First-principles data

Tl2HgGeTe4 (I-42m), electrons; HSE06+SOC; highest power factor over relaxation time (300 K) 7.7 ×10¹⁰ W/(m K² s); highest power factor over relaxation time (600 K) 25 ×10¹⁰ W/(m K² s); highest power factor over relaxation time (900 K) 45 ×10¹⁰ W/(m K² s)
MoNi2Al (P4/mmm), +4.5% shear strain between [110] and [001]; PBEsol (remark: without LO-TO splitting); highest zone-center phonon 350 cm-1
Ag6AuIn2 (C2/m); r2SCAN; plasma frequency 7.60 eV; rms Fermi velocity 12.4 ×10⁵ m/s; resistivity times mean free path 10.8 ×10⁻¹⁶ Ω m²; lowest plasma frequency 7.20 eV; highest plasma frequency 7.82 eV; resistivity times mean free path along best axis 10.2 ×10⁻¹⁶ Ω m²
orthorhombic CoNi$_{14}$Ir (Amm2, orthorhombic); r2SCAN; calculated band gap with spin-orbit coupling 0.00 eV
CrAlH₆ (R-3, rhombohedral); PBEsol; shear modulus (Hill average) 33.05 GPa; Young's modulus (Hill average) 76.09 GPa; elastic constant C11 70.23 GPa; elastic constant C12 2.10 GPa; elastic constant C13 24.58 GPa; elastic constant C33 99.73 GPa
monoclinic Na$_{2}$Cu$_{2}$TeO$_{6}$ (C2/m, monoclinic); r2SCAN+U; mean Bader basin volume (Na) 8.2 Å³; mean Bader basin volume (Cu) 10.2 Å³; mean Bader basin volume (Te) 8.6 Å³; mean Bader basin volume (O) 14.7 Å³
O3-LCO; BEEF-vdW; volume 8.3 Å³/atom [observed: volume = 8.06 Å³/atom (diffraction)]
orthorhombic SrZnO$_{2}$ (Pna2$_{1}$, orthorhombic); GW (G₀W₀@r2SCAN); calculated least direct gap 4.13 eV; quasiparticle weight at valence top 0.76; quasiparticle weight at conduction bottom 0.84; calculated band gap with spin-orbit coupling 4.13 eV; calculated least direct gap with spin-orbit coupling 4.13 eV [observed: SrZnO2 (Pnma): band gap = 3.95 eV (nanostructure, optical absorption edge)]
tetragonal KCo$_{2}$Se$_{2}$ (I4/mmm, tetragonal); r2SCAN; energy above hull 45 meV/atom; cohesive energy 3.68 eV/atom; density 5.01 g/cm³
orthorhombic Y$_{6}$Al$_{2}$Sn (Immm, orthorhombic); r2SCAN; volume 28.4 Å³/atom
orthorhombic Al$_{2}$SnO$_{4}$ (Ama2, orthorhombic); r2SCAN; vibrational free energy (50 K) 78 meV/atom; vibrational free energy (100 K) 76 meV/atom; vibrational free energy (200 K) 68 meV/atom; vibrational free energy (298 K) 52 meV/atom; vibrational free energy (600 K) -29 meV/atom; vibrational free energy (1000 K) -189 meV/atom
Y4Ru3Ag (P4/mmm); r2SCAN; volume 20.6 Å³/atom
hexagonal Ta$_{4}$SnC$_{2}$As (P-6m2, hexagonal), biaxially strained by +0.8% in the (0001) plane; r2SCAN; lattice constant a 3.326 Å; lattice constant c 12.59 Å; density 12.96 g/cm³; mean distance to the nearest neighbour 2.359 Å; shortest distance from As to its first shell of neighbours 2.653 Å; longest distance from As to its first shell of neighbours 2.653 Å
MoNi2 (Fd-3m), on the lattice of NbNi2; PBEsol; lowest optical phonon at the zone centre (negative if imaginary) 97.11 cm⁻¹
monoclinic Mg$_{2}$Ta$_{2}$O$_{7}$ (C2/m, monoclinic); TPSS; median energy of the optical transitions 8.709 eV
SiO$_{2}$(100) (P4$_{1}$2$_{1}$2)/B(11-20) heterointerface, lattice match 4; r2SCAN+rVV10 with HSE06 band edges; valence offset (film less substrate) -5.79 eV; conduction offset (film less substrate) -0.285 eV
La2CoCuN (P4/mmm); r2SCAN; reflectance (450 nm) 46 %; reflectance (550 nm) 51 %; reflectance (633 nm) 52 %; reflectance (650 nm) 51 %
orthorhombic Co$_{2}$Ni$_{6}$Zn (Immm, orthorhombic); r2SCAN; largest atomic moment 2.00 μB; magnetisation 0.87 T; size of the spin polarisation at Fermi level 55 %; lead of parallel spins over the best other order 25 meV per magnetic atom
Pd2Te (Pnma); r2SCAN; elastic constant (C44) 13.5 GPa; elastic constant (C55) 40.4 GPa; elastic constant (C66) 3.0 GPa
triclinic Ti$_{2}$V$_{2}$O$_{7}$ (P1, triclinic); r2SCAN+U and HSE06 (remark: signs depend on the cell's orientation); piezoelectric stress coefficient (e11) 0.19 C/m²; piezoelectric stress coefficient (e12) 0.01 C/m²; piezoelectric stress coefficient (e13) 0.07 C/m²; piezoelectric stress coefficient (e14) 0.14 C/m²; piezoelectric stress coefficient (e15) -0.14 C/m²; piezoelectric stress coefficient (e16) 0.06 C/m²
monoclinic Ca$_{5}$MnCl$_{12}$ (C2/m, monoclinic); r2SCAN+U+rVV10; other spins edge below the valence band top 0.59 eV; other spins edge above the conduction band bottom 0.25 eV
olivine-type Mg$_{2}$SiS$_{4}$ (Pnma, orthorhombic), negative charge carriers (e⁻); r2SCAN+SOC; Seebeck coefficient at 600 K (doping 1e+18 per cm³) -510 μV/K; Seebeck coefficient at 600 K (doping 1e+19 per cm³) -314 μV/K; Seebeck coefficient at 600 K (doping 1e+20 per cm³) -145 μV/K; Seebeck coefficient at 600 K (doping 1e+21 per cm³) -64 μV/K
monoclinic Li$_{3}$Nd$_{2}$(BO$_{3}$)$_{3}$ (P2$_{1}$/c, monoclinic); r2SCAN; volume 10.3 Å³/atom [observed: volume = 10.29 Å³/atom (diffraction)]
tetragonal Ga$_{14}$AlSn (P4/mmm, tetragonal); r2SCAN; resistivity times mean free path along worst axis 7.19 ×10⁻¹⁶ Ω m²
tetragonal Sc$_{4}$Mg$_{5}$ (I4/mmm, tetragonal); r2SCAN; field gradient Vzz (Sc) 1.41 ×10²¹ V/m²; field gradient's asymmetry (Sc) 0.64; quadrupole coupling size (Sc) 7.48 MHz; highest NQR line (Sc) 1.53 MHz
PuHCl5 (C2/c); r2SCAN+rVV10; band centre from the valence band top (filled shells, Cl 3p) -1.99 eV
CrMnPt6 (P4/mmm), +2% biaxial strain in the (110) plane; PBEsol+DMFT; largest lasting moment of a d shell in the paramagnet 4.029 μB; largest instantaneous moment of a d shell 4.126 μB
orthorhombic KInSe$_{2}$ (Fdd2, orthorhombic); HSE06; calculated band gap 2.41 eV [observed: KInSe2 (C2/c): band gap = 2.71 eV (film, UV/visible spectroscopy)]
monoclinic Al$_{2}$SSe$_{2}$ (Cc, monoclinic), +1% strain applied along the [001] axis; HSE06; volume 24.5 Å³/atom
rhombohedral LiBO$_{2}$ (R-3m, rhombohedral); HSE06, on the structure from r2SCAN; electronic permittivity in HSE06 2.38
B(11-20) with a NbGe$_{2}$(10-10) overlayer, lattice match 2; r2SCAN+rVV10; shortest distance across 2.06 Å; interface dipole -0.201 eV
trigonal Cs$_{3}$TlCa$_{2}$Cl$_{9}$ (P-3m1, trigonal); r2SCAN+rVV10 shifted to the HSE06 gap; refractive index at long wavelengths 1.80; electronic permittivity 3.26; refractive index at 589 nm 1.79; birefringence at long wavelengths 0.084; birefringence at 589 nm 0.035; onset of direct absorption at 1 per μm 1.05 eV